Simulation summary

* Ag$_2$ZnSiS$_4$ (space group Pmn2$_1$), T = 300 K: r2SCAN median free path (heat carriers) 29 nm, median speed (heat carriers) 1.8 km/s, median lifetime (heat carriers) 14 ps
* In2Se3-oct/Sb$_2$Te$_2$Se heterobilayer: r²SCAN+rVV10 with HSE06 band edges (remark: unreliable, as it has next to no gap; this method failed a lab check: barrier for holes) hole barrier from the lower sheet into the upper 0.902 eV
* P2Te2O9 (space group Cc), N on O's site, site 4a at 0.48 0.11 0.39: r²SCAN with HSE06 band edges transition level above valence band (0/-1) 1.80 eV, transition level below conduction band (0/-1) 3.27 eV
* Nb3Rh (space group P4/mmm): PBEsol volume 16.4 Å³ per atom; vs experiment: Nb3Rh (Pm-3n): volume = 16.73 Å³/atom (diffraction)
* Ba$_2$NpNbO$_6$ (space group C2/m): r2SCAN volume 15.7 Å³ per atom
* ordered Hg$_{0.6}$Zn$_{0.4}$Se (space group Cm), +1% [100] uniaxial strain: Stillinger-Weber (force field) volume 26.0 Å³ per atom
* TlAsF6 (space group R-3): r2SCAN mean Bader charge (Tl) 0.96 e, mean Bader charge (As) 3.26 e, mean Bader charge (F) -0.70 e
* Mg$_8$AuSn$_2$ (space group Immm): r2SCAN unscreened plasma energy of free electrons 4.29 eV, least unscreened plasma energy over polarisations 3.79 eV, lowest plasmon 11.76 eV, plasmonic quality −ε1/ε2 at 633 nm 0.29, sunlight absorbed by an opaque piece 31 %, daylight through a 10 nm film 9 %
* Pd4Pt4Sb (space group I4/mmm): r2SCAN bulk modulus 213 GPa
* ordered Hf$_{0.5}$Zr$_{0.5}$Cu$_3$ (space group R$\bar{3}$): r2SCAN calculated band gap with spin-orbit coupling 0.00 eV
* HfPdCu$_2$ (space group Pmmn): r2SCAN bulk modulus 162 GPa
* ScBr3 (space group R-3), holes: r²SCAN + spin-orbit coupling Seebeck coefficient at 600 K (doping 1e+18 per cm³) 688 μV/K, Seebeck coefficient at 600 K (doping 1e+19 per cm³) 490 μV/K, Seebeck coefficient at 600 K (doping 1e+20 per cm³) 296 μV/K, Seebeck coefficient at 600 K (doping 1e+21 per cm³) 123 μV/K
* RaBe$_2$P$_2$ (space group I4/mmm): HSE06 calculated least direct gap 1.17 eV, calculated band gap with spin-orbit coupling 0.89 eV, calculated least direct gap with spin-orbit coupling 1.10 eV
* SrMgZn2H4F4 (space group Cmmm): PET-MAD-S 1.6+D3(BJ) (machine-learned potential) formation energy -1.69 eV per atom
* C$_{15}$H$_{13}$BrN$_2$ (space group P$\bar{1}$): r²SCAN+rVV10 elastic constant (C11) 17.7 GPa, elastic constant (C12) 6.8 GPa, elastic constant (C13) 10.0 GPa, elastic constant (C22) 22.6 GPa, elastic constant (C23) 4.4 GPa, elastic constant (C33) 17.3 GPa
* HfZr$_2$S$_2$Se$_4$ (space group P3m1), P = 6 GPa: r²SCAN+D3(BJ) (remark: without LO-TO splitting) highest zone-center phonon 346 cm⁻¹
* LaSbP$_2$ (space group Cm): r2SCAN interband ε2 (3 eV) 17, interband ε2 (5 eV) 11
* amorphous Co74Si16Ta10: r2SCAN (remark: a learned potential made the glass; some cells are partly ordered) harmonic heat capacity (500 K) 0.363 J/(g K), harmonic heat capacity (600 K) 0.367 J/(g K)
* Ba3BiO6 (space group P21/c), (10-1) surface, ending in O over O and O: r2SCAN outer atoms move out from slab middle (O) -0.62 Å
* Co$_7$Ge$_4$ (space group P$\bar{6}$m2): r2SCAN resistivity times mean free path along worst axis 30.3 ×10⁻¹⁶ Ω m²
* Rb$_4$Ag$_2$H$_3$I$_4$F$_5$ (space group P1): r²SCAN+rVV10 volume 24.4 Å³ per atom
* TlNO2 (space group P3121), -2.4% biaxial strain in the (0001) plane: PBEsol volume 15.5 Å³ per atom
* TiPtGa (space group Cm): r2SCAN energy above hull 22 meV/atom, cohesive energy 5.29 eV/atom, density 10.18 g/cm³, formation energy with spin-orbit coupling -0.885 eV/atom
* YOF(0001) on Na$_2$PtO$_2$(010): r²SCAN+rVV10 work of separation 0.63 J/m², shortest distance across 2.26 Å, interface dipole 0.33 eV